* Al$_5$W [P6$_3$22, no. 182], 600 K: r2SCAN meta-GGA size of cubic forces relative to harmonic forces in per cent for classical thermal motion 19, percentage of the inverse lifetime of heat-carrying phonons due to four-phonon collisions 6, wave-like tunneling share of κ$_L$ in percent 10
* ZnSeO$_3$ (zinc selenite) [Pbca, no. 61]: vdW-DF3-opt2 V/N 13.4 Å³ per atom; vs observed: volume = 13.40 Å³/atom (diffraction)
* α-silver gallium oxide: SevenNet-0 (machine-learned potential) stiffness matrix element C44 14.21 GPa, Poisson's ratio from the Hill-averaged bulk and shear moduli 0.360
* BiFe2ScO6 [R3]: HSE06 hybrid DFT calculated smallest direct band-gap energy E$_g$,dir 3.21 eV, calculated band gap including spin-orbit coupling 2.98 eV
* ZrFeCo [Imma]: r2SCAN meta-GGA (remark: metallic, and in good metals electrons carry most of the heat) B/G 2.15, longitudinal acoustic velocity 5.47 km s⁻¹, transverse elastic wave velocity v$_t$ 2.93 km s⁻¹, mean sound velocity v$_m$ 3.27 km s⁻¹, Debye temp. 400 K, κ$_{ph}$,min 1.1 W/m-K
* geikielite (magnesium metatitanate): r2SCAN meta-GGA (remark: without LO-TO splitting) highest phonon wavenumber at q = 0 (without LO–TO splitting) 717 cm-1; vs observed: highest zone-centre phonon = 714 cm⁻¹ (powder, 293 K, Raman spectroscopy)
* GaPt$_2$Sc [P4/mmm, no. 123]: DFT (PBEsol) (remark: doubtful) ⟨v$_F$⟩ 6.622 10⁵ m/s
* AlTaZr [Imma, no. 74]: DFT (PBEsol) minimum optical phonon frequency ω$_{min}$ at the Γ point (imaginary modes negative) 78.00 cm-1, electron-phonon coupling constant λ 0.658, electron mean free path at 300 K 2.563 nm
* PtRh$_7$Cr$_4$ [P$\bar{1}$, no. 2]: r2SCAN meta-GGA DOS at the Fermi level 0.85 per eV per atom
* CrTiV2O10 [P-4m2]: r2SCAN+rVV10 distance between the nearest vanadium and oxygen atoms 1.59 Å, distance between the nearest chromium and oxygen atoms 1.64 Å, distance between the nearest titanium and oxygen atoms 1.82 Å
* Y$_2$TlF$_7$ [Cmmm, no. 65]: HSE06 hybrid DFT calculated VBM–CBM gap 6.62 eV
* rhombohedral BFO: r2SCAN+U mean linear expansion coefficient α at 100 K 5.8 10⁻⁶/K, mean linear expansion coefficient α at 200 K 8.0 10⁻⁶/K, mean linear expansion coefficient α at 300 K 9.0 10⁻⁶/K, mean linear expansion coefficient α at 400 K 9.5 10⁻⁶/K, mean linear expansion coefficient α at 500 K 9.8 10⁻⁶/K, mean linear expansion coefficient α at 700 K 10.0 10⁻⁶/K; vs observed: BiFeO3 (R3c): linear thermal expansion coefficient = 19 10⁻⁶/K (out-of-plane, polycrystalline film on Pt/Si substrate, under in-plane compressive stress, XRD)
* RuBa$_2$O$_2$Se$_2$ [C2/m, no. 12], 600 K: r2SCAN meta-GGA a-axis lattice thermal conductivity 2.6 W/m-K, lattice thermal conductivity along [010] 2.8 W/m-K, lattice part of the thermal conductivity along c 1.5 W/m-K
* SnNa$_8$Si$_6$O$_{18}$ [R$\bar{3}$m, no. 166]: r2SCAN meta-GGA electron band mass 0.51 m₀
* NbTaSc$_2$C$_4$ [P2/m, no. 10]: r2SCAN meta-GGA per-atom electron population of the occupied Sc(3d) states 1.8, per-atom electron population of the occupied Ta(5d) states 3.5, per-atom electron population of the occupied Nb(4d) states 3.8, per-atom electron population of the occupied C(2p) states 3.3, carbon 2p band centre (filled states only, Fermi level at zero) -2.84 eV
* Ta2Te [P4/nmm]: r2SCAN+rVV10 formation energy from the elements -0.26 eV per atom
* Sn$_3$PdRh$_2$La$_3$ [P$\bar{6}$2m, no. 189]: r2SCAN meta-GGA DOS at the Fermi level 0.49 per eV per atom
* Cu$_2$Pt$_9$W [P4/mmm, no. 123]: r2SCAN meta-GGA per-atom electron population of the occupied W(5d) states 4.8, tungsten 5d band centre (filled states only, Fermi level at zero) -4.01 eV, per-atom electron population of the occupied Pt(5d) states 8.9, platinum 5d band centre (filled states only, Fermi level at zero) -3.66 eV, per-atom electron population of the occupied Cu(3d) states 9.8, copper 3d band centre (filled states only, Fermi level at zero) -2.10 eV
* Sn$_2$W$_3$V$_3$ [R32, no. 155]: r2SCAN meta-GGA interband contribution to ε$_2$ at 3 eV 20, interband contribution to ε$_2$ at 5 eV 8.7
* AlAu$_6$Cu$_5$ [P2/m, no. 10]: r2SCAN meta-GGA per-atom electron population of the occupied Cu(3d) states 9.8, copper 3d band centre (filled states only, Fermi level at zero) -2.55 eV, per-atom electron population of the occupied Au(5d) states 9.7, gold 5d band centre (filled states only, Fermi level at zero) -5.05 eV, per-atom electron population of the occupied Al(3p) states 2.7, aluminum 3p band centre (filled states only, Fermi level at zero) -4.54 eV
* AgIn2PS2 [I-4m2]: HSE06 hybrid DFT calculated VBM–CBM gap 1.20 eV
* SnNbHf$_2$ [P4/mmm, no. 123]: r2SCAN meta-GGA DOS at the Fermi level 0.60 per eV per atom
* PbFCl-type bismuthyl bromide, 600 K: r2SCAN+rVV10 frequency at which the normalised accumulated lattice thermal conductivity for 100 nm crystallites reaches 50% 54 cm-1, frequency at which the normalised accumulated lattice thermal conductivity for 100 nm crystallites reaches 90% 322 cm-1
* InIrGd [P$\bar{6}$2m, no. 189]: r2SCAN meta-GGA V/N 21.6 Å³ per atom
* Ag$_2$ScY [P4/mmm, no. 123]: r2SCAN meta-GGA electric field gradient V$_{zz}$ at Ag -1.69 ×10²¹ V/m², η$_Q$(Ag) 0.00
* MnScSi [P4/nmm, no. 129]: r2SCAN meta-GGA formation energy from the elements -0.65 eV per atom
* VMgAgSO$_3$ [P1, no. 1]: DFT (PBEsol) minimum optical phonon frequency ω$_{min}$ at the Γ point (imaginary modes negative) 58.84 cm-1
* Hf$_2$MoS$_6$ [R$\bar{3}$, no. 148]: vdW-DF-cx D(E) averaged from about 0.2 eV below to about 0.2 eV above E$_F$ 0.539 states/eV per atom, spin polarization near E$_F$ 28.89 %, maximum local spin moment 0.906 μB
* ScCa$_2$SbO$_6$ [C2/m, no. 12]: HSE06 hybrid DFT calculated smallest direct band-gap energy E$_g$,dir 5.53 eV, calculated band gap including spin-orbit coupling 5.53 eV, calculated E$_g$^dir (with SOC) 5.53 eV
* pyrochlore neodymium stannate: r2SCAN meta-GGA per-atom electron population of the occupied O(2p) states 5.0, centroid of the occupied O 2p PDOS (E$_{VBM}$ = 0) -1.83 eV
* Mg4RhAu2 [R-3m]: r2SCAN meta-GGA colour parameter L* 84, CIELAB red-green coordinate a* -3, yellowness (b*) 6, C* value in CIELAB color space 7
* Ca$_2$K$_2$SbAs [P4mm, no. 99]: r2SCAN meta-GGA formation energy from the elements -1.00 eV per atom